DFT results

According to HSE06, Ga2NP (space group Cm) has a theoretical largest eigenvalue gap in the neighborhood of the Fermi level of 0.792 eV and a theoretical HOMO-LUMO gap of 0.792 eV.
According to HSE06, a Cu dopant on a Cd site in CdSnGe2O7 (space group Imma, No. 74) (1/4 substitution) (remark: doubtful: the cell's symmetry or starting geometry may have kept it from a lower structure) has a theoretical largest eigenvalue gap in the neighborhood of the Fermi level of 2.538 eV and a theoretical HOMO-LUMO gap of 2.538 eV.
At the r²SCAN+D3(BJ) level, a Cu dopant on a Mg site in MgSc2SnO6 (space group R3, No. 146) (1/4 substitution) shows a theoretical largest eigenvalue gap in the neighborhood of the Fermi level of 2.483 eV and a theoretical HOMO-LUMO gap of 0.000 eV.
According to r2SCAN, Cs2CdSnCl6 (space group Fm-3m, No. 225) has a theoretical largest eigenvalue gap in the neighborhood of the Fermi level of 2.153 eV and a theoretical HOMO-LUMO gap of 2.153 eV.
According to HSE06, In2Ga3BAs6 (space group Pmm2, No. 25) has a theoretical largest eigenvalue gap in the neighborhood of the Fermi level of 0.748 eV and a theoretical HOMO-LUMO gap of 0.748 eV.
At the HSE06 level, a S dopant on an O site in a sheet of Sr2ZnO2I2 (1/8 substitution) shows a theoretical largest eigenvalue gap in the neighborhood of the Fermi level of 2.849 eV and a theoretical HOMO-LUMO gap of 2.849 eV.
At the sX-LDA level, Sr substituting for K in K3NaFeCl6 (space group R-3c) (1 in 12) (remark: doubtful: the cells may differ in a second way, such as a distortion that only some of them made, so their differences needn't come from the stated change) shows a theoretical largest eigenvalue gap in the neighborhood of the Fermi level of 3.704 eV.
According to DD-r²SCANH, a Bi dopant on a Sn site in Sn6SiO8 (space group I-4m2, No. 119) (1/12 substitution) (remark: doubtful: a hybrid seldom loses a moment, so this one has probably kept a false state from its start) has a theoretical largest eigenvalue gap in the neighborhood of the Fermi level of 1.151 eV, a theoretical HOMO-LUMO gap of 0.000 eV, a total spin magnetic moment of the cell of 0.000 μ_B and a largest on-site spin moment of 0.000 μ_B.
According to B3PW91, ThTlTe2Cl (space group P-1, No. 2) has a theoretical largest eigenvalue gap in the neighborhood of the Fermi level of 2.558 eV and a theoretical HOMO-LUMO gap of 2.558 eV.
In the lab, undoped Na2Ti6O13 (C2/m) shows a band gap of 3.5 eV (powder). According to HSE06, Cd substituting for Na in Na2Ti6O13 (space group C2/m) (1 in 4) has a theoretical largest eigenvalue gap in the neighborhood of the Fermi level of 3.417 eV, a theoretical HOMO-LUMO gap of 1.299 eV, a total spin magnetic moment of the cell of 1 μ_B and a largest on-site spin moment of 0.658 μ_B.
Experimentally, undoped GaSe (R3m) has a band gap of 2.01 eV (295 K, photoluminescence peak). At the r²SCAN+D3(BJ) level, Mg substituting for Ga (site 1 of 2) in gamma-GaSe (space group R3m) (1 in 14) shows a theoretical largest eigenvalue gap in the neighborhood of the Fermi level of 1.176 eV and a theoretical HOMO-LUMO gap of 0.000 eV.
At the LDA level, a neutral missing S atom in La3SO3 (space group R-3, No. 148) (calculated in a cell of 28 atoms) shows a theoretical largest eigenvalue gap in the neighborhood of the Fermi level of 2.190 eV and a theoretical HOMO-LUMO gap of 0.093 eV.
According to r²SCAN+D3(BJ), an Al dopant on an In site (site 4 of 5) in In7GaP6Sb2 (space group Cm, No. 8) (1/14 substitution) has a theoretical largest eigenvalue gap in the neighborhood of the Fermi level of 0.805 eV and a theoretical HOMO-LUMO gap of 0.805 eV.
At the PBEsol level, a Sr dopant on a Cs site in CsMg2Zn2As3 (space group P-4m2, No. 115) (1/4 substitution) shows a theoretical largest eigenvalue gap in the neighborhood of the Fermi level of 0.705 eV and a theoretical HOMO-LUMO gap of 0.000 eV.
At the HSE06 level, a neutral missing As atom (4-fold site) in Al3B3P4As2 (space group Cm, No. 8) (calculated in a cell of 48 atoms) shows a theoretical largest eigenvalue gap in the neighborhood of the Fermi level of 0.947 eV, a theoretical HOMO-LUMO gap of 0.947 eV, a total spin magnetic moment of the cell of 1 μ_B and a largest on-site spin moment of 0.300 μ_B.
At the r2SCAN level, Ir substituting for Ta in Ba2AlTaO6 (space group Fm-3m) (1 in 4) shows a theoretical largest eigenvalue gap in the neighborhood of the Fermi level of 2.495 eV and a theoretical HOMO-LUMO gap of 0.000 eV.